Calculated properties

Formula & Symmetry & System & Functional & Remark & Calculated E$_{g}$ [eV] & measured \\
\hline
Rh$_{3}$Ti & P6$_{3}$/mmc & - & r2SCAN & - & 0.00 & Rh3Ti (Pm-3m): band gap = 0 eV (a metal, no gap) \\
P & R-3m & -1.2% uniaxial strain along [0001] & TASK & - & 3.70 & unstrained P (black phosphorus (orthorhombic layered), Cmce): band gap = 0.29 eV (2 K, photoluminescence) \\
C$_{6}$H$_{5}$NO$_{7}$PbS & P$\bar{1}$ & - & r2SCAN+rVV10 & - & 2.19 & - \\
Sn$_{2}$PuRbBr$_{8}$ & P$\bar{1}$ & - & HSE06 & - & 2.95 & - \\
Cr2Se3S & Cm & - & HSE06 & doubtful: the cells may be in different spin or electronic states, so their differences needn't come from the stated change & 0.00 & - \\
Sn$_{2}$ZrS$_{4}$Se$_{2}$ & Cm & +1.6% axial strain in the [010] direction & CAM-B3LYP & - & 3.93 & - \\
Ti3Sn & Cmcm & - & HSE06 & - & 0.00 & - \\
BeTe & P4$_{2}$/mnm & - & HSE06 & - & 2.67 & BeTe (F-43m): band gap = 2.8 eV \\
C$_{20}$H$_{20}$F$_{4}$N$_{8}$O$_{10}$ & P$\bar{1}$ & - & HSE06 & - & 4.30 & - \\
NdCsS$_{2}$ & P6$_{3}$/mmc & - & r2SCAN+rVV10 & 4f levels left out & 2.48 & - \\
MoS$_{3}$ & P$\bar{1}$ & - & r2SCAN+rVV10 & - & 1.14 & - \\
TaBaO$_{2}$ & C2/m & - & r2SCAN+rVV10 & - & 0.00 & - \\
SnC8Si3 & P3m1 & - & r2SCAN & - & 0.00 & - \\
Rh$_{2}$RuCr & I4/mmm & - & r2SCAN & - & 0.00 & - \\
KGdTe2 & R-3m & +0.8% uniaxial strain along [0001] & TASK & - & 2.01 & - \\
Ba3SrSSe3 & Pmmm & - & HSE06 & - & 2.89 & - \\
AlS & Pnnm & - & HSE06 & - & 2.68 & - \\
Zn$_{6}$Zr$_{2}$Sc & - & (10$\bar{1}$0)-cut slab, approximately 13 Å in thickness, {11-20}-oriented in the parent hexagonal frame, magnesium in place of the outermost zinc & BEEF-vdW & - & 0.00 & - \\
IrRuSc$_{2}$ & Cmmm & - & LDA & - & 0.00 & - \\
OsBaGeO$_{6}$ & P312 & +3.6% [1$\bar{1}$00]/[11$\bar{2}$0] shear strain & MS-B86bl & doubtful: the gap is so narrow that the bands may be crossed or inverted & 0.10 & - \\
Tl$_{4}$LiF$_{5}$ & I4/m & - & HSE06 & - & 2.98 & - \\
Ga$_{3}$Al$_{2}$InN$_{6}$ & P1 & - & HSE06 & - & 3.39 & - \\
Y$_{4}$N$_{2}$Te$_{3}$ & Pnma & - & HSE06 & - & 1.89 & - \\
Sn$_{4}$Zr$_{2}$HfSb$_{2}$ & C2 & - & HSE06 & - & 0.00 & - \\